Calculations on ThI2Br2 [P4bm] with HSE yield a calculated lowest direct bandgap of 2.72 eV.
With HSE, we obtain for Pb2PdBr6 [P21/c] a calculated lowest direct bandgap of 2.52 eV.
Experiment gives InBr (Cmcm) a smallest direct gap of 2.33 eV (2 K, polarised reflection). Calculations on InBr [Cmcm] with GGA-PBE yield a calculated lowest direct bandgap of 1.45 eV.
Calculations on GaPN2 [Cc] with HSE yield a calculated lowest direct bandgap of 3.75 eV, a mass density of 4.27 g cm⁻³ and an energy relative to competing phases of 133 meV atom⁻¹.